Computed values

Task: estimate the r²SCAN+U result for Ti3O5 (P1).
Answer: calculated energy band gap 0.6 eV
Experimentally, Ti3O5 (C2/m) has a band gap of 0.3 eV (single crystal, 295 K, onset of optical conductivity from polarized reflectivity).

Q: What does WC give for SnZnCa (P63/mmc)?
A: The calculated energy band gap is 0.0 eV.

Task: estimate the HSE06 hybrid DFT result for CoKI3 (P63/mmc).
Answer: calculated energy band gap 2.8 eV

Q: What does HSE06 hybrid DFT give for NbRa2F8 (Cm)?
A: The calculated energy band gap is 2.3 eV.